DFT results

We ran PET-OMat-S (machine-learned potential) on CdZn2Te3 (#44) and found that its compression modulus is 39 GPa.
We ran HSE06 on ordered SrLiSi0.5Ge0.5 (#99) and found that its compression modulus is 35 GPa.
When BaYAgSe3 (#63) is calculated with PET-OMAD-S (machine-learned potential), the compression modulus is 46 GPa.
When Mn-cordierite (Mn2Al4Si5O18) is calculated with r2SCAN+U, the compression modulus is 135 GPa.
We ran r2SCAN on CoAs (Pnma) and found that its compression modulus is 162 GPa. Experiment gives it a bulk modulus of 123 GPa (MnP-type orthorhombic, high-pressure diffraction).
When Ta6VAl (Pm-3) is calculated with r2SCAN, the compression modulus is 186 GPa.
When LaAu2Sn (#194) is calculated with r2SCAN, the compression modulus is 85 GPa.
When Sr5TaN5 (#57) is calculated with r2SCAN, the compression modulus is 80 GPa.
When Ti3SiC (#63) is calculated with SevenNet-l3i5 (machine-learned potential), the compression modulus is 162 GPa.
We ran r2SCAN on Ho2Al (#62) and found that its compression modulus is 59 GPa.
When ScZrSnN (#164) is calculated with PET-OMAD-S (machine-learned potential), the compression modulus is 122 GPa.
When BaLaZn2Ga2 (#164) is calculated with PBEsol, the compression modulus is 48 GPa.